Simulation summary

[PET-OMAD-S (machine-learned potential)] galena (lead sulfide) (PbS), under an applied pressure of 2 GPa: α_V/3 (300 K) = 18.21 ppm/K, overall Grueneisen parameter (T = 300 K) = 2.074, C_p(300 K) = 49.88 J/(mol K), absolute entropy at 298.15 K = 88.32 J/(mol K) [experiment: PbS (Fm-3m) at ambient pressure: Grüneisen parameter 1.94 (298 K, from measured expansion, compressibility, heat capacity); PbS (cubic, Fm-3m) at ambient pressure: standard entropy 91.3 J/(mol K) (298 K); PbS (galena, Fm-3m) at ambient pressure: linear thermal expansion coefficient 19 10⁻⁶/K (300 K), heat capacity 49.6 J/(mol K) (273 K)]
[PET-OMAD-S (machine-learned potential)] Sc-Pt-Au compound Sc₃PtAu₂ in P3̄m1: α_V/3 (300 K) = 14.63 ppm/K, overall Grueneisen parameter (T = 300 K) = 2.414, C_p(300 K) = 148.32 J/(mol K), absolute entropy at 298.15 K = 268.02 J/(mol K)
[PBEsol] ferroelectric LiTaO3 in R3c: α_V/3 (300 K) = 10.99 ppm/K, linear thermal expansion coefficient perpendicular to the c axis at 300 K = 15.60 ppm/K, CTE ∥ c at 300 K = 1.768 ppm/K, overall Grueneisen parameter (T = 300 K) = 1.427, C_p(300 K) = 96.40 J/(mol K), absolute entropy at 298.15 K = 91.85 J/(mol K) [experiment: linear thermal expansion coefficient 4.2 10⁻⁶/K (single crystal, along c, 300 K, congruent composition), linear thermal expansion coefficient 16.1 10⁻⁶/K (single crystal, in the basal plane, 298 K), linear thermal expansion coefficient 4.2 10⁻⁶/K (along c, 300 K), heat capacity 99 J/(mol K), standard entropy 90 J/(mol K) (hexagonal, 298 K)]
[PBEsol] CuAu-ordered Ga₂AsP: α_V/3 (300 K) = 5.643 ppm/K, overall Grueneisen parameter (T = 300 K) = 0.742, C_p(300 K) = 90.60 J/(mol K), absolute entropy at 298.15 K = 118.36 J/(mol K) [experiment: GaP0.5As0.5 (alloy, F-43m): linear thermal expansion coefficient 5.91 10⁻⁶/K (lattice constant measurements)]
[PBEsol] rock-salt titanium carbide (TiC): α_V/3 (300 K) = 5.573 ppm/K, overall Grueneisen parameter (T = 300 K) = 1.568, C_p(300 K) = 34.18 J/(mol K), absolute entropy at 298.15 K = 23.84 J/(mol K) [experiment: linear thermal expansion coefficient 7.6 10⁻⁶/K (298 to 1123 K), heat capacity 8.04 cal/(mol K) (293 K), standard entropy 5.79 cal/(mol K) (S(298.15 K) - S(0 K))]
[PBEsol] B2 AuZn in Pm-3m: α_V/3 (300 K) = 20.90 ppm/K, overall Grueneisen parameter (T = 300 K) = 3.425, C_p(300 K) = 52.10 J/(mol K), absolute entropy at 298.15 K = 93.82 J/(mol K) [experiment: linear thermal expansion coefficient 19.9 10⁻⁶/K (298 K), heat capacity 52.6 J/(mol K) (298 K)]
[PBE] B1 zinc oxide (ZnO): α_V/3 (300 K) = 16.30 ppm/K, overall Grueneisen parameter (T = 300 K) = 2.301, C_p(300 K) = 45.16 J/(mol K), absolute entropy at 298.15 K = 50.72 J/(mol K) [experiment: ZnO (Fm-3m): linear thermal expansion coefficient 15.9 10⁻⁶/K (nanostructure, 298 K, X-ray powder diffraction); ZnO (wurtzite, P63mc): standard entropy 43.9 J/(mol K); ZnO (zincite, P63mc): Grüneisen parameter 0.814 (298 K), heat capacity 40.25 J/(mol K) (298 K)]
[PET-OMAD-S (machine-learned potential)] yttrium scandium antimonide (YScSb₂) in P4/mmm: α_V/3 (300 K) = 12.98 ppm/K, overall Grueneisen parameter (T = 300 K) = 1.704, C_p(300 K) = 97.92 J/(mol K), absolute entropy at 298.15 K = 153.08 J/(mol K)
[PBEsol] rock-salt lithium fluoride (LiF): α_V/3 (300 K) = 31.19 ppm/K, overall Grueneisen parameter (T = 300 K) = 1.676, C_p(300 K) = 42.16 J/(mol K), absolute entropy at 298.15 K = 34.90 J/(mol K) [experiment: linear thermal expansion coefficient 37 10⁻⁶/K (273 to 373 K), Grüneisen parameter 1.6 (rock salt, single crystal, 300 K, from expansion, bulk modulus and heat capacity), heat capacity 42 J/(mol K) (single crystal, at 273 or 293 K), standard entropy 36 J/(mol K) (cubic)]
[PBEsol] B2 RuZr: α_V/3 (300 K) = 6.433 ppm/K, overall Grueneisen parameter (T = 300 K) = 1.649, C_p(300 K) = 47.94 J/(mol K), absolute entropy at 298.15 K = 63.40 J/(mol K)
[PET-OMAD-S (machine-learned potential)] Zn₄TeS₃ in P4̄3m: α_V/3 (300 K) = 6.298 ppm/K, overall Grueneisen parameter (T = 300 K) = 0.705, C_p(300 K) = 184.88 J/(mol K), absolute entropy at 298.15 K = 261.52 J/(mol K)
[PBEsol] rock-salt PbSe in Fm-3m: α_V/3 (300 K) = 18.07 ppm/K, overall Grueneisen parameter (T = 300 K) = 2.047, C_p(300 K) = 50.76 J/(mol K), absolute entropy at 298.15 K = 100.38 J/(mol K) [experiment: linear thermal expansion coefficient 19.4 10⁻⁶/K (cubic, 300 K), Grüneisen parameter 1.65 (NaCl type), heat capacity 50.2 J/(mol K) (cubic, 298 K), standard entropy 102.5 J/(mol K) (298 K)]
[PET-OMAD-S (machine-learned potential)] scandium titanium nitride (Sc₃TiN₄) in Pm3̄m: α_V/3 (300 K) = 7.421 ppm/K, overall Grueneisen parameter (T = 300 K) = 1.810, C_p(300 K) = 148.40 J/(mol K), absolute entropy at 298.15 K = 114.00 J/(mol K)
[PBEsol] hafnium scandium nitride (HfScN₂) in P4/mmm: α_V/3 (300 K) = 6.160 ppm/K, overall Grueneisen parameter (T = 300 K) = 1.677, C_p(300 K) = 77.08 J/(mol K), absolute entropy at 298.15 K = 69.68 J/(mol K)
[PET-OMAD-S (machine-learned potential)] titanium niobium carbide (Ti₃NbC₄) in Pm3̄m: α_V/3 (300 K) = 7.494 ppm/K, overall Grueneisen parameter (T = 300 K) = 1.961, C_p(300 K) = 142.80 J/(mol K), absolute entropy at 298.15 K = 110.96 J/(mol K)
[PBEsol] cesium rubidium hydride (Cs₃RbH₄) in Pm3̄m (remark: doubtful): α_V/3 (300 K) = 38.16 ppm/K, overall Grueneisen parameter (T = 300 K) = 1.089, C_p(300 K) = 166.56 J/(mol K), absolute entropy at 298.15 K = 284.24 J/(mol K)